DFT results

* Ta2Mo2SSe7 [Pm], Bi substituting for Se (site 4 of 7), 1 in 14: mBEEF (remark: doubtful: it includes the strain energy of another functional's geometry) substitution energy 1.98 eV
* CuNi15Sb4 [No. 123]: r²SCAN average Ni Bader charge -0.09 e, average Cu Bader charge 0.03 e, average Sb Bader charge 0.33 e
* corundum-type Mg4O9Ta2: PBE+D3 unit cell dimension a 5.170 Å, lattice constant c 14.049 Å [expt.: a = 5.165, c = 14.046 Å (diffraction)]
* In7Te [No. 225]: r²SCAN interband contribution to ε2 at 0.5 eV 140, interband contribution to ε2 at 0.75 eV 113, interband contribution to ε2 at 1 eV 65, interband contribution to ε2 at 1.25 eV 45, interband contribution to ε2 at 1.5 eV 39, interband contribution to ε2 at 2 eV 29
* FeGa2Rh3 [No. 164]: r²SCAN Re(ε) at 633 nm 14, Im(ε) at 633 nm 20
* FeTaTe2 [No. 8]: HSE theoretical VBM–CBM gap 0.09 eV
* Mg2P2Se6 [No. 12], 300 K: r2SCAN+rVV10 median MFP of heat-carrying phonons 63 nm, median phonon group velocity (heat-carrying modes) 2.5 km/s, median heat-carrier lifetime 22 ps
* K2LiCrBr6 [P-3m1]: r2SCAN+U+rVV10 DOS effective mass md* of the conduction band 5.4 m₀, effective DOS Nc (T = 300 K) 3.1e+20 cm⁻³, separation between the lowest conduction band and the next one of the same spin 0.12 eV, hole effective mass mp* 1.3 m₀, mh* (DOS) 1.3 m₀, effective density of states in the valence band at room temperature 3.7e+19 cm⁻³
* Cs3Ca2NpSe6 [C2/m]: r2SCAN+rVV10 average Cs Bader charge 0.77 e, average Ca Bader charge 1.50 e, average Np Bader charge 1.92 e, average Se Bader charge -1.21 e
* OSn [No. 19]: r²SCAN E_hull 111 meV atom⁻¹, atomization energy per atom 4.34 eV atom⁻¹, mass density 5.69 g cm⁻³, ΔHf (incl. SOC) -1.279 eV atom⁻¹ [expt.: OSn (P4/nmm): cohesive energy 833 kJ/mol, or 4.32 eV per atom (heats of formation), formation enthalpy -285.8 kJ/mol (298 K); OSn (cubic or tetragonal): density 6.446 g/cm³]
* C18H8N4S2 [No. 12], under 1 GPa pressure: HSE06+D3(BJ) theoretical VBM–CBM gap 1.43 eV
* pyrochlore O7Ti2Y2, O vacancy hopping, ion charge: -2, path: the easiest: HSE06 on a learned potential's paths E_mig 0.20 eV
* ordered W0.75Mo0.25Te0.5SeS0.5 [No. 156]: r2SCAN+rVV10 interband absorption edge 1.11 eV, solar-weighted absorptance of an optically thick sample 61 %, visible light transmittance of a 10 nm film 31 %, width of the hyperbolic region 0.00 eV, average imaginary part of the interband relative permittivity (800–2500 nm) 1.1
* BiCa2IrO6 [No. 148]: r²SCAN electric field gradient Vzz at O 8.96 ×10²¹ V/m², EFG asymmetry (O) 0.38, absolute value of eQV_zz/h at the oxygen nucleus 5.55 MHz, highest nuclear quadrupole resonance frequency of oxygen 1.62 MHz
* CrLi9N5 [No. 2]: r2SCAN shifted to the HSE06 gap static refractive index n(0) 2.32, high-frequency dielectric constant 5.40, n(589 nm) 2.60, birefringence in the long-wavelength limit 0.027, optical birefringence at 589 nm 0.062, direct optical absorption onset E_onset at 1 μm⁻¹ 2.29 eV
* AuIrS2 [No. 166]: r2SCAN shifted to the HSE06 gap refractive index at 589 nm (E ⊥ c) 3.39, refractive index for 589 nm light polarised parallel to the c-axis 3.64
* BeHg6Se5Te2 [No. 160]: r²SCAN theoretical VBM–CBM gap 0.00 eV
* As4PaU [No. 99]: r²SCAN density of states at the Fermi energy 0.46 per eV per atom
* Rb2MoF6 [P-3m1]: r2SCAN+U E_hull 0.0 meV atom⁻¹, mass density 4.23 g cm⁻³
* La2PdPtY3 [No. 2], +1.5% biaxial strain parallel to (001), zero out-of-plane strain: PET-OMat-S (machine-learned potential) strain energy Es 4.002 meV atom⁻¹, mean in-plane normal stress in the tension-positive convention 1.450 GPa
* AuSiSr2 [No. 38]: r²SCAN interband contribution to ε2 at 0.5 eV 21, interband contribution to ε2 at 0.75 eV 13, interband contribution to ε2 at 1 eV 11, interband contribution to ε2 at 1.25 eV 18, interband contribution to ε2 at 1.5 eV 16, interband contribution to ε2 at 2 eV 13
* ordered TaGa0.5Al0.5 [No. 63]: r²SCAN volume per atom 16.2 A^3/atom
* CuFe3(PO4)4 [Pm]: r2SCAN+U mh* (∥ b) 5.0 m₀, effective mass of holes in the c direction 5.3 m₀
* trirutile O6Sb2Zn, 600 K: r²SCAN cubic anharmonicity of the forces at classical thermal amplitudes as a percentage of the harmonic term 19, 4ph percentage of the scattering rate of heat-carrying modes 10, percentage contribution of tunneling to thermal conductivity 6
* La2NiZn [P21/m]: r²SCAN Fermi-level DOS projected onto La 5d orbitals (per eV per La atom) 0.90, Fermi-level DOS projected onto La 4f orbitals (per eV per La atom) 0.083, Fermi-level DOS projected onto Ni 3d orbitals (per eV per Ni atom) 0.24, Fermi-level DOS projected onto Zn 3d orbitals (per eV per Zn atom) 0.010
* D019 Fe3Sn: GGA-PBEsol ωp for majority-spin electrons 3.4 eV, N(EF) for majority spin 0.36 per eV per atom, electron-phonon coupling strength in the majority-spin channel 0.24, majority-spin transport electron-phonon coupling constant 0.29, plasma frequency of the minority-spin carriers 2.1 eV, Fermi-level DOS of minority-spin electrons 0.33 per eV per atom
* La5Co2Te [I4/mcm]: r²SCAN average La Bader charge 0.94 e, average Co Bader charge -1.60 e, average Te Bader charge -1.47 e
* O9S2Sb2 [No. 92]: r²SCAN G-modulus 17 GPa, elastic modulus 39 GPa
* RhPt6Cu5 [Immm]: r²SCAN unscreened intraband plasma energy 3.62 eV, minimum unscreened plasma energy over polarizations 3.42 eV, plasmonic figure of merit −ε′/ε″ at 633 nm 0.83, solar-weighted absorptance of an optically thick sample 26 %, visible light transmittance of a 10 nm film 21 %, width of the hyperbolic region 0.00 eV
* RbIrSbO6 [P312]: r²SCAN Ir spin moment magnitude (with SOC) 0.99 μ_B, O spin moment magnitude (with SOC) 0.17 μ_B
* Br2OOs [No. 71]: r2SCAN+rVV10 electron effective mass m* 0.26 m₀
* Ca0.25La0.75VO3 [Pnma], random alloy: r2SCAN+U ΔHf -3.19 eV atom⁻¹